Calculated properties

According to r2SCAN+U+rVV10, K2CrBr4 (P4/mmm) has a largest sphere-integrated spin magnetic moment of 3.51 Bohr magnetons. According to r2SCAN+rVV10, Y2NBr2Cl (No. 12) has a single-axis rms displacement u_rms (Y, 298 K) of 0.090 Å, a single-axis rms displacement u_rms (N, 298 K) of 0.093 Å, a single-axis rms displacement u_rms (Br, 298 K) of 0.106 Å and a single-axis rms displacement u_rms (Cl, 298 K) of 0.105 Å. According to r2SCAN+rVV10, C14H13N4O6V (P-1) has an energy above the convex hull of 334 meV/atom, a cohesion energy of 5.04 eV/atom and a density ρ of 1.76 g/cm^3. At the r2SCAN level, Ag2TiTe3O12 (No. 12) shows an elastic tensor component C46 of 17.0 GPa. According to r2SCAN, lutetium orthoaluminate (LuAlO3) (No. 62) has a shear modulus μ of 128 GPa, a Young's modulus of 323 GPa, a Poisson's ratio ν of 0.26, a density ρ of 8.37 g/cm^3, a bulk modulus B of 221 GPa and an AU of 0.19. Experimentally, it has a density of 8.34 g/cm³ (perovskite, single crystal). At the r2SCAN+rVV10 with HSE06 band edges level, Ta3N5(110) with a cubic ZnS(100) overlayer shows a VBO (ZnS − Ta3N5) of 0.563 eV and a CBO (ZnS − Ta3N5) of 1.73 eV. According to PBE+D3, IrO2 (P42/mnm) has a formation energy from the elements of -0.79 eV/atom. In experiments on it, the formation enthalpy is -241.5 kJ/mol (298 K). At the r2SCAN level, Ni2InAl (No. 194) shows a mean Bader charge on nickel atoms of -1.06 e, a mean Bader charge on indium atoms of 0.42 e and a mean Bader charge on aluminum atoms of 1.69 e. At the PET-MAD-S 1.6 (machine-learned potential) level, Cd2AgZn (No. 99) (remark: doubtful: it relaxed to a cell whose proportions differ from the given one's by over 8%) shows a modulus of rigidity (Hill average) of 9.44 GPa, a polycrystalline Young's modulus (Hill) of 27.09 GPa, a C11 of 84.37 GPa, a C12 of 66.34 GPa, a C13 of 64.16 GPa and a C33 of 71.50 GPa. According to r2SCAN, Na2BSO4F3 (No. 2) (at 300 K) has a cubic-to-harmonic force ratio in percent at classical thermal displacements of 14. At the r2SCAN level, VFe9Al2 (P4/mmm) (remark: elastically unstable) shows an elastic tensor component C11 of 149 GPa, an elastic tensor component C12 of 203 GPa, an elastic tensor component C13 of 142 GPa, an elastic tensor component C33 of 193 GPa, an elastic tensor component C44 of 58.0 GPa and an elastic tensor component C66 of 151 GPa. At the r2SCAN+rVV10 with HSE06 band edges level, Nb incorporated on the Te sublattice (Nb_{Te}) in tellurite (tellurium(IV) oxide) (remark: further charges may be stable) shows a charge-state transition level (-/+) referenced to the VBM of 2.28 eV and a charge-state transition level (-/+) under the CBM of 1.02 eV. At the HSE06 level, a Mo-site vacancy next to Cl incorporated on the S sublattice (V_{Mo}–Cl_{S}) in 2H-moly disulfide (remark: shallow levels aren't counted) shows a most positive stable net charge of 0 e. At the LDA level, HfNb2MoAs4 (No. 25) (remark: doubtful: it includes the strain energy of another functional's geometry) shows a formation energy from the elements of -0.66 eV/atom. According to r2SCAN+rVV10, a stack of two Nb2PdTe6 monolayers has an interfacial normal stiffness of 55.0 GPa/nm, an in-plane interlayer spring constant per unit area (k∥) of 22.0 GPa/nm and a z_min(upper-layer nuclei) − z_max(lower-layer nuclei) of 2.60 Å. At the r2SCAN level, SrDy2S4 (Pnma) shows a splitting of the top two valence bands of 0.03 eV. According to HISS, TaPd2 (Immm) has a density of states within about 0.4 eV of the Fermi energy of 0.440 states/eV per atom. At the r2SCAN+rVV10 level, a TaSi2(0001)/TiSi2(010) (Fddd) junction, lattice match 2 shows an ideal work of separation of 4.32 J/m^2, a shortest distance across the interface of 2.30 Å and a work function of TaSi2 minus that of TiSi2 of -0.248 eV. At the rVV10 level, a freestanding sheet of In8TeS2Se5 (No. 6) (1 layer) shows a cleavage energy Ecl of 0.33 J/m^2. At the r2SCAN+rVV10 level, La3Ag3Sb4 (No. 220) shows a nearest-neighbour bond length d(Ag–Sb) of 2.84 Å and a nearest-neighbour bond length d(La–Ag) of 3.12 Å. At the PET-OMAD-S (machine-learned potential) level, chalcopyrite silver aluminium diselenide shows a V/N of 24.1 Å³ per atom. As measured, it has a volume of 23.83 Å³/atom (diffraction). At the r2SCAN level, Pb2Sn2AsSb3 (No. 12) shows an avg. NN distance at the Pb site (4 neighbors) of 3.103 Å. According to r2SCAN, NiInCr4S8 (No. 216) has a net magnetization of 0.00 μB/atom. At the r2SCAN level, AcInO2Se (No. 11) shows a formation energy from the elements of -2.36 eV/atom. According to r2SCAN, CaCoGa (No. 129) has a bulk modulus of 52 GPa. At the LDA level, Ga2AlB2As5 (No. 8) shows a V/N of 18.3 Å³ per atom. At the r2SCAN level, the XPS Te 3d signal of SnGeTe2 (No. 6) (reference: NiTe2, in space group 164) shows a core-electron binding energy (CEBE) measured from the VB top of 572.93 eV, a core-level binding energy shift of 0.31 eV, an initial-state contribution to the core-level shift of -0.10 eV and a core-level shift due to final-state effects of 0.41 eV. At the r2SCAN, harmonic level, GaGe2Sb (I-42d) shows an upper limit of the r2SCAN phonon spectrum of 275 cm-1, a lowest wavenumber of the cell-doubling phonons calculated with r2SCAN (negative if imaginary) of 50 cm-1, a first phonon band gap edge ratio from r2SCAN (upper/lower, 1 when there is no gap) of 1.04 and a volumetric lattice heat capacity CV/V at 298 K from r2SCAN harmonic phonons of 1.499 MJ/(m³·K). According to r2SCAN+D3(BJ)-ATM, ZrS2Br2 (No. 12) (+2% biaxial strain in the (001) plane) has a calculated lowest direct bandgap of 1.703 eV. At the HSE06 + spin-orbit coupling level, p-type conduction in Y3ScO6 (No. 148) (remark: The holes are so heavy that they may hop rather than move in bands, which the calculation assumes) shows a thermoelectric power at 300 K and a carrier density of 1e+18 cm⁻³ of 770 uV/K, a thermoelectric power at 300 K and a carrier density of 1e+19 cm⁻³ of 572 uV/K, a thermoelectric power at 300 K and a carrier density of 1e+20 cm⁻³ of 375 uV/K and a thermoelectric power at 300 K and a carrier density of 1e+21 cm⁻³ of 182 uV/K. At the r2SCAN+rVV10 level, Bi2Cu2O5 (No. 57) shows a net magnetization of 0.00 μB/atom. At the PET-OMat-S (machine-learned potential) level, Sn3S2BrCl (No. 8) (remark: without LO-TO splitting) shows a highest optical phonon frequency at Γ of 242 cm-1.